Simulation summary

Task: estimate the DFT-r2SCAN result for Zr3Fe2Rh [P4/mmm].
Answer: heat of formation -0.33 eV per atom

Task: estimate the r2SCAN+rVV10 result for BaCd<sub>2</sub>BiSb [P3m1, no. 156].
Answer: heat of formation -0.61 eV per atom

Task: estimate the DFT-r2SCAN result for Rb<sub>2</sub>YNp<sub>3</sub>O<sub>12</sub> [C2/m, no. 12].
Answer: heat of formation -2.92 eV per atom

Q: What does r2SCANh give for Ga<sub>19</sub>BiAs<sub>20</sub> [I-4, no. 82]?
A: The heat of formation is -0.42 eV per atom.

Task: estimate the DFT-PBEsol result for Mg2AgZn3 [R-3m].
Answer: heat of formation -0.17 eV per atom

Task: estimate the PET-OMAD-S (machine-learned potential) result for Al2B3N4P [Imm2].
Answer: heat of formation -0.86 eV per atom

Task: estimate the r2SCAN+rVV10 result for Hf<sub>3</sub>Pt [Pm-3n, no. 223].
Answer: heat of formation -0.57 eV per atom

Task: estimate the PET-OMAD-S (machine-learned potential) result for WPt<sub>5</sub> [P-62m, no. 189].
Answer: heat of formation -0.21 eV per atom

Task: estimate the DFT-r2SCAN result for Mn<sub>4</sub>Co<sub>5</sub>Ga [P4/mmm, no. 123].
Answer: heat of formation -0.14 eV per atom

Task: estimate the DFT (LDA) result for Li<sub>2</sub>Sc<sub>2</sub>Se<sub>3</sub>Te [C2, no. 5].
Answer: heat of formation -1.29 eV per atom

Task: estimate the r2SCAN+rVV10 result for Cu<sub>2</sub>HgRuSe<sub>4</sub> [P2<sub>1</sub>, no. 4].
Answer: heat of formation -0.27 eV per atom

Q: What does DFT-PBE give for ScAu [Pm-3m, no. 221]?
A: The heat of formation is -0.81 eV per atom.
In the lab, it shows a formation enthalpy of -152 kJ/mol.

Task: estimate the DFT-r2SCAN result for G-phase Sc<sub>6</sub>Ni<sub>16</sub>Ge<sub>7</sub>.
Answer: heat of formation -0.60 eV per atom

Task: estimate the DFT-r2SCAN result for AlF3 [P6322].
Answer: heat of formation -3.82 eV per atom
Measurements on AlF3 (R-3c) find a formation enthalpy of -3.897 eV/atom (298 K).

Task: estimate the DFT-r2SCAN result for Ba<sub>5</sub>Y [P4/mmm, no. 123].
Answer: heat of formation 0.11 eV per atom

Q: What does PET-OMat-S (machine-learned potential) give for PtNi<sub>2</sub>Si<sub>3</sub> [P4/mmm, no. 123]?
A: The heat of formation is -0.23 eV per atom.

Task: estimate the DFT-PBEsol result for TiNiGe [P-6m2, no. 187].
Answer: heat of formation -0.66 eV per atom

Q: What does RPA give for rock salt CdO (structure relaxed at the r²SCAN level)?
A: The heat of formation is -1.26 eV per atom.
Measurements on it find a formation enthalpy of -62.35 kcal/mol (298 K).

Q: What does PET-OMAD-S (machine-learned potential) give for Cu<sub>2</sub>AlInSe<sub>4</sub> [I-4, no. 82]?
A: The heat of formation is -0.50 eV per atom.

Task: estimate the DFT-r2SCAN result for MgMoN<sub>2</sub> [P-6m2, no. 187].
Answer: heat of formation -0.94 eV per atom

Q: What does r2SCAN+U+rVV10 give for Rb<sub>3</sub>Mn<sub>2</sub>Br<sub>4</sub>Cl<sub>3</sub> [Immm, no. 71]?
A: The heat of formation is -1.80 eV per atom.

Q: What does DFT-r2SCAN give for Rb<sub>2</sub>KMg<sub>2</sub>F<sub>7</sub> [I4/mmm, no. 139]?
A: The heat of formation is -3.46 eV per atom.

Task: estimate the DFT-r2SCAN result for Co<sub>2</sub>Ni<sub>9</sub>Ga [P4/mmm, no. 123].
Answer: heat of formation -0.08 eV per atom

Task: estimate the DFT-r2SCAN result for BaLaZnIn<sub>3</sub> [P3m1, no. 156].
Answer: heat of formation -0.59 eV per atom

Task: estimate the B3LYP result for Cs<sub>3</sub>As [P6<sub>3</sub>cm, no. 185].
Answer: heat of formation -0.34 eV per atom

Q: What does SevenNet-l3i5 (machine-learned potential) give for CsTlRuF<sub>6</sub> [F-43m, no. 216]?
A: The heat of formation is -2.12 eV per atom.

Task: estimate the DFT-r2SCAN result for MgTiNi<sub>2</sub> [P4/mmm, no. 123].
Answer: heat of formation -0.31 eV per atom

Q: What does PBEsol+D3(BJ) give for Cu<sub>2</sub>CdGeS<sub>3</sub>Se [Cm, no. 8] (remark: doubtful: it includes the strain energy of another functional's geometry)?
A: The heat of formation is -0.39 eV per atom.

Q: What does DFT-r2SCAN give for TlScSiS<sub>4</sub> [P2<sub>1</sub>/m, no. 11]?
A: The heat of formation is -1.23 eV per atom.

Q: What does DFT-PBEsol give for Zr4C2NO [R-3m]?
A: The heat of formation is -1.70 eV per atom.

Q: What does DFT-r2SCAN give for Ba<sub>6</sub>Fe<sub>25</sub>S<sub>27</sub> [P-4m2, no. 115]?
A: The heat of formation is -0.91 eV per atom.

Q: What does r2SCAN+U give for Cu<sub>2</sub>MnO<sub>4</sub> [I4<sub>1</sub>/amd, no. 141]?
A: The heat of formation is -1.10 eV per atom.